## Bi2I2SeTe (Pm)
r2SCAN+rVV10 shifted to the HSE06 gap results
calculated offset of the absorption onset above the band gap: 0.31 eV
direct optical absorption onset E_onset at 10 μm⁻¹: 2.54 eV
direct-transition absorption coefficient α(589 nm): 0.89 per μm
ideal PCE at 0.5 μm absorber thickness (direct transitions only): 17.5 %

## MgO4V2 (I4_1/amd)
HSE12 results
remark: not the ground state
largest atomic spin magnetic moment: 1.683 Bohr magnetons
expt.: ordered moment 0.7 μB (for V, neutron diffraction)

## Ir4P3Zr2 (P-62m)
r²SCAN results
plasma frequency: 1.12 eV
rms electron group velocity at E_F: 2.15 ×10⁵ m/s
ρ_0λ product: 90.4 ×10⁻¹⁶ Ω m²
minimum plasma frequency: 0.92 eV
largest principal plasma frequency: 1.21 eV
ρ × λ (best axis): 79.5 ×10⁻¹⁶ Ω m²

## Cd2Cs2LaS6Sc (C2/m), 1/1 SL
HSE12s results
calculated band-gap energy: 3.44 eV

## ordered Hf0.875Zr0.125O2 (I-4m2), (001) facet, terminated by 4 O, with 4 Hf beneath, from the bulk band edges
HSE06 results
surface ionization energy: 9.06 eV

## KSbSr (P6_3/mmc)
PBEsol results
ΔH_f: -0.79 eV per atom

## rock-salt OSr (Fm-3m)
BLYP results
shear modulus (isotropic average): 53.6 GPa
effective isotropic Young modulus Y: 132 GPa
aggregate Poisson's ratio: 0.228
stiffness matrix element C11: 149 GPa
stiffness matrix element C12: 46.6 GPa
stiffness matrix element C13: 46.6 GPa
expt.: shear modulus 58.7 GPa, Young's modulus 143 GPa (cubic, polycrystal, 293 K, isotropic average from single-crystal data), Poisson's ratio 0.212 (rock salt, single crystal, 300 K, Hill average from single-crystal constants, ultrasonic pulse), C11 160.1 GPa (rock salt, single crystal), C12 45 GPa (ultrasonic pulse-echo)

## CGeTaV (P-6m2)
r²SCAN results
minimum V–C interatomic distance: 2.07 Å
minimum Ta–C interatomic distance: 2.18 Å
minimum V–Ge interatomic distance: 2.60 Å
minimum Ta–Ge interatomic distance: 2.72 Å